Formula & Symmetry & Functional & Result & experimental value \\
\hline
Ce2Ni3Si5 & Ibam, No. 72 & r2SCAN & E_hull 0.0 meV per atom; cohesive energy (E_coh) 5.31 eV/atom; DOS(EF) 0.64 per eV per atom; bare Sommerfeld coefficient 15.0 mJ/(mol K²); density 6.34 g/cm3 & Sommerfeld coefficient = 124 mJ/(mol K²) (roughly, from 2 to 20 K, from the heat capacity) \\
LaMgAuZn & F-43m, No. 216 & r2SCAN & E_hull 55 meV per atom; cohesive energy (E_coh) 3.18 eV/atom; DOS(EF) 0.49 per eV per atom; bare Sommerfeld coefficient 4.60 mJ/(mol K²); density 7.86 g/cm3; formation energy with SOC -0.554 eV/atom & - \\